First-principles data

[r2SCAN] anti-rutile Ti2N (210) surface: WF = 3.92 eV
[vdW-DF] AlGeO3 in #162: effective mass of electrons = 0.42 m_e
[r2SCAN] EuCr2As2 in #139: ⟨ε2^inter⟩ (800–2500 nm) = 20
[r2SCAN] Zr2VCo2 in #71: magnetization M = 0.00 μB/atom
[G0W0 from r²SCAN, plus r²SCAN's shift by spin-orbit coupling] zero-dimensional perovskite Cs4PbBr6 in R-3c, on the r2SCAN+rVV10 structure: calculated bandgap energy = 5.40 eV [experimental value: optical gap = 3.6 eV (powder, 295 K, diffuse reflectance)]
[r2SCAN] PtIn2 in #225: calculated bandgap energy = 0.00 eV
[r²SCAN+rVV10 on a learned potential's paths] MgZnSe2 in P-4m2, Mg migration by the interstitial mechanism, charge: 2, path: the easiest: diffusion barrier = 0.65 eV
[r2SCAN] MoRh2Pd in #59: elastic stiffness constant C44 = 100 GPa, elastic stiffness constant C55 = 94.5 GPa, elastic stiffness constant C66 = 83.0 GPa